{"compound": "Na2GeP2", "space_group": "#72", "method": "strained cells' levels (r2SCAN, without spin-orbit coupling)", "DP constant for holes [eV]": 1.4}
{"compound": "Cs2NpI5Br", "space_group": "#107", "method": "r2SCAN+rVV10", "enthalpy of formation [eV/atom]": -1.6}
{"compound": "Rh(001) on Ca-ended CaZrO3(010) (orthorhombic perovskite structure)", "method": "r2SCAN+rVV10 with HSE06 band edges", "n-type barrier height [eV]": 2.51}
{"compound": "Ca2Zn3STe4", "space_group": "R3m", "method": "DFT-PBEsol", "remark": "doubtful", "direction-averaged optical dielectric constant": 6.968, "directionally averaged long-wavelength refractive index": 2.640}
{"compound": "MgCo3V4O12", "space_group": "#204", "method": "DFT-PBEsol", "remark": "doubtful", "enthalpy of formation [eV/atom]": -1.9}
{"compound": "NaBaSrO6I", "space_group": "#216", "method": "DFT-HSE06", "highest zone-center phonon frequency of the computed cell [cm-1]": 770.8}
{"compound": "ordered Hg0.5Zn0.5S", "space_group": "#115", "method": "DFT-r2SCAN", "DOS effective mass md* of the conduction band [m0]": 0.12, "effective density of states in the conduction band at room temperature [per cm³]": 1e+18, "splitting between the lowest and second-lowest conduction bands [eV]": 3.00, "valence-band hole effective mass [m0]": 0.65, "effective hole mass for density of states calculations [m0]": 1.3, "300 K effective density of valence-band states NV [per cm³]": 3.6e+19}
{"compound": "holmium digallide", "space_group": "#191", "method": "DFT-r2SCAN", "λ_dip (reflectance) [nm]": 440, "R at the reflectance dip [%]": 43}
{"compound": "olivine cadmium orthogermanate(100)", "method": "G₀W₀@r2SCAN, with the vacuum from r2SCAN", "G0W0 electron affinity of the most stable surface [eV]": 4.19, "IP (G0W0, most stable surface) [eV]": 7.44}
{"compound": "SrAg2SnS4", "space_group": "#23", "system": "p-type carriers", "method": "HSE06+SOC", "S at carrier concentration 1e+18 cm⁻³ and T = 900 K [uV/K]": 539, "S at carrier concentration 1e+19 cm⁻³ and T = 900 K [uV/K]": 344, "S at carrier concentration 1e+20 cm⁻³ and T = 900 K [uV/K]": 162}
{"compound": "Y2ScIr4Ga3", "space_group": "#115", "method": "DFT-r2SCAN", "small-sphere absorption in water over the 400–700 nm range [μm²/μm³]": 14, "small-sphere absorption in water over the 700–1350 nm range [μm²/μm³]": 5.9}
{"compound": "C16H12N8Zn", "space_group": "#15", "method": "r2SCAN+rVV10", "energy above the convex hull [meV per atom]": 239, "cohesive energy per atom [eV/atom]": 5.12, "crystal density [g/cm³]": 1.55}
{"compound": "8H-zinc(II) sulfide", "space_group": "#186", "system": "+0.8% (11-20) biaxial strain", "method": "MACE-MPA-0 (machine-learned potential)", "volume [Å^3/atom]": 20, "lab value": "unstrained ZnS (8-layer polytype, P63mc): volume 19.71 Å³/atom (diffraction)"}
{"compound": "YAg2GaS4", "space_group": "#1", "system": "Si_Ga, 1a (0.97, 0.58, 0.57)", "method": "DFT-HSE06", "(+/-) defect level above the top of the valence band [eV]": 1.30, "(+/-) defect level below the bottom of the conduction band [eV]": 0.45}
{"compound": "tialite (aluminium titanate)", "system": "Te_Al, substituted fraction x = 1/12", "method": "TASK", "total spin moment ms of the cell [μ_B]": 1, "maximum local spin moment [μ_B]": 0.775}
{"compound": "La4Ir2S", "space_group": "C2/m", "method": "DFT-r2SCAN", "elastic constant C46 [GPa]": 0.3}